DFT results

monoclinic KGd(CO₃)₂ (C2/c, no. 15)
functional: an estimate of Ce³⁺'s light (PBEsol ΔSCF and a learned potential's force constants)
remark: in a strongly distorted host
estimated Ce³⁺ Stokes shift: 0.29 eV
estimated bandwidth of each component of the Ce³⁺ emission doublet at 300 K: 227 meV